Computed values

crystal	space group	system	theory	result	expt.
zinc indium selenide	I-4	-	GGA-PBEsol	elastic constant C33 50.22 GPa; elastic constant C44 25.33 GPa; ν (Hill average) 0.267; aggregate compressional wave velocity VP 3.300 km/s; speed of sound (shear waves, polycrystal) 1.860 km/s; Debye characteristic temperature from elastic data 206.6 K	-
skutterudite nickel triphosphide	-	-	r²SCAN	crystal density 4.25 g cm⁻³; E_compound − E_competing phases -6 meV atom⁻¹; cohesive energy (E_coh) 4.04 eV/atom; total DOS at the Fermi energy 0.48 per eV per atom	density = 4.212 g/cm³ (x-ray)
NiRhAl	P3m1	-	GGA-PBE	product of resistivity and electron mean free path in the ab plane 7.357 10⁻¹⁶ Ω m²; ρλ figure of merit for c-axis transport 18.15 10⁻¹⁶ Ω m²	-
LiCrSe2	Pnma	-	r²SCAN	average volume per atom 18.1 Å³ per atom	-
Si2GeSn	P-4m2	-	PET-OMat-S (machine-learned potential)	average volume per atom 24.9 Å³ per atom	-
double perovskite Ba2MgTeO6	-	-	r²SCAN	crystal density 6.44 g cm⁻³; E_compound − E_competing phases -77 meV atom⁻¹; cohesive energy (E_coh) 5.03 eV/atom	-
Si–45% Ge alloy with boron doping of 10^19.87 cm⁻³, grown at 900 °C under a hydrogen partial pressure of 10^0 bar and post-annealed at 625 °C	-	-	r2SCAN	log10 p (cm^-3) 19.87; μ − μ_sat 0.183 eV	-
alpha-boron suboxide	-	-	DFT-LDA	average volume per atom 7.1 Å³ per atom	volume = 7.37 Å³/atom (diffraction)
ZrNiSi2(100) surface	Pmn21	film thickness 7.7 Å	GGA-PBEsol	surface energy 1.59 J m-2	-
TaMo2CN2	P3m1	-	GGA-PBEsol	crystal density 11.13 g cm⁻³; average nearest-neighbor distance 2.171 Å; lattice parameter along the a axis 2.897 Å; cell length c 8.477 Å; average distance from the Mo site to its 6 nearest neighbors 2.168 Å	-
LiPd2In	Fm-3m	-	r²SCAN	crystal density 8.95 g cm⁻³; cohesive energy (E_coh) 3.67 eV/atom; total DOS at the Fermi energy 0.387 per eV per atom	-
cubic boron phosphide	-	uniaxially strained by -3% along [111], zero transverse strain	GW (G0W0 from PBE)	theoretical band-gap energy 1.60 eV	unstrained BP (F-43m): band gap = 2.1 eV
Zn6TeS2Se3	C2	-	PET-OMat-S (machine-learned potential)	enthalpy of formation -0.69 eV/atom	-
NaRhO2	R-3m	-	GGA-PBE	crystal density 5.88 g cm⁻³; E_compound − E_competing phases -36 meV atom⁻¹; cohesive energy (E_coh) 4.39 eV/atom	-
LuAuS2	Pnma	-	r²SCAN	magnetic moment per atom 0.00 μB/atom	-
TlAg(CN)2	P4/mmm	-	r²SCAN	theoretical band-gap energy 2.38 eV	-
GeAsSe	Pnna	sheet, 1 layer	PBE+D3(BJ)	cleavage energy 0.36 J m-2	-
zirconium(IV) nitride	P2/c	-	r²SCAN	enthalpy of formation -1.71 eV/atom	-
MoSeTe	Pmn21	free-standing 2D crystal, 1 ML	PBE+D3(BJ)	cleavage energy 0.60 J m-2	-
Pt3Pb2Te2	Pmmn	-	r2SCAN+rVV10	crystal density 12.23 g cm⁻³; cohesive energy (E_coh) 4.54 eV/atom; total DOS at the Fermi energy 0.255 per eV per atom	-
LuBiO3	Pnma	-	a fit to the RPA's screening (on r2SCAN's bands)	screening wave vector 1.38 Å⁻¹	-
NaHf4S8	F-43m	-	GGA-PBE	average volume per atom 23.5 Å³ per atom	-
Rb3KAuCl3	Amm2	-	r2SCAN+rVV10	enthalpy of formation -1.75 eV/atom	-
ordered GaTe0.5Se0.5	R3m	biaxially strained by -0.5% in the ordered crystal's own (0001) plane	DFT-LDA	theoretical largest eigenvalue gap in the neighborhood of the Fermi level 0.225 eV; theoretical highest occupied to lowest unoccupied eigenvalue gap 0.225 eV	GaTe0.5Se0.5 (alloy, monoclinic, C2/m): band gap = 1.8 eV (nanostructure, photoluminescence)